Na2LaBiS4 [#10], uniaxial [100] strain of +1% by PET-OMat-S (machine-learned potential) -> atomic volume 25.3 A^3/atom
SrAl2Ge2O8 [#15] by r2SCAN meta-GGA -> atomic volume 14.5 A^3/atom
SrCuB3As [I4/mmm] by r2SCAN meta-GGA -> atomic volume 13.7 A^3/atom
Pd5Ag4Zn [#123] by GGA-PBEsol -> atomic volume 15.2 A^3/atom
Al4Si3O12 [#62] by r2SCAN meta-GGA -> atomic volume 9.9 A^3/atom
RbCoO2 [#33] by r2SCAN meta-GGA -> atomic volume 16.4 A^3/atom
ZrTaSiGe [#47] by revTPSS -> atomic volume 17.0 A^3/atom
spinel ZnGa2O4 [Fd-3m] by r2SCAN meta-GGA -> atomic volume 10.3 A^3/atom
TiNb2Cr [#123] by MACE-MPA-0 (machine-learned potential) -> atomic volume 16.3 A^3/atom
Nb36O37 [#65] by r2SCAN meta-GGA -> atomic volume 12.4 A^3/atom
PtO(NO3)2 [#82] by r²SCAN+rVV10 -> atomic volume 14.3 A^3/atom
V2WRe [#225] by r2SCAN meta-GGA -> atomic volume 14.1 A^3/atom
Ti2RhAu6 [C2/m] by r2SCAN meta-GGA -> atomic volume 16.6 A^3/atom
Ba3Mg3In2Ga [#189] by SevenNet-0 (machine-learned potential) -> atomic volume 33.0 A^3/atom
Zr5Zn4 [#193] by r2SCAN meta-GGA -> atomic volume 19.1 A^3/atom
PdPt2Bi2 [#166], +1% equibiaxial strain in (0001) by HSE06 hybrid DFT -> atomic volume 21.4 A^3/atom
BaNi2Cu3 [#191] by r2SCAN meta-GGA -> atomic volume 15.6 A^3/atom
CsGeP [#156] by GGA-PBEsol -> atomic volume 28.0 A^3/atom
ZrCoPtZn [F-43m] by rSCAN -> atomic volume 15.4 A^3/atom
WMo2Se6 [P-6m2] by PET-OMAD-S+D3(BJ) (machine-learned potential) -> atomic volume 19.3 A^3/atom
NaSrZn3Si [#69] by r²SCAN+rVV10 -> atomic volume 22.2 A^3/atom
Sc2Ge [Pnma] by r2SCAN meta-GGA -> atomic volume 20.2 A^3/atom
CeNbO4 (cerium niobate) [#15] by r²SCAN+U -> atomic volume 13.7 A^3/atom [experiment: volume 13.52 Å³/atom (diffraction)]
Rb3Y3ZrTe8 [#166] by r²SCAN+rVV10 -> atomic volume 38.1 A^3/atom
MgSnO2 [Imma] by optB88-vdW -> atomic volume 17.7 A^3/atom
PdAu2F8 [#12] by r²SCAN+rVV10 -> atomic volume 14.2 A^3/atom [experiment: PdAu2F8 (P21/c): volume 14.45 Å³/atom (diffraction)]
GaSnF5 [#15] by r2SCAN meta-GGA -> atomic volume 14.0 A^3/atom
GeSi5 [#119], at 1 GPa by Tersoff (force field) -> atomic volume 20.2 A^3/atom
Ti6O2N [#162] by r2SCAN meta-GGA -> atomic volume 12.1 A^3/atom
Fe2Rh2H [Cmce] by r2SCAN meta-GGA -> atomic volume 11.2 A^3/atom
La2Zn3Ge [Fmmm] by r2SCAN meta-GGA -> atomic volume 23.1 A^3/atom
Ga3P2As [P3m1], -1.5% biaxial strain in the (0001) plane by r²SCAN-L -> atomic volume 20.7 A^3/atom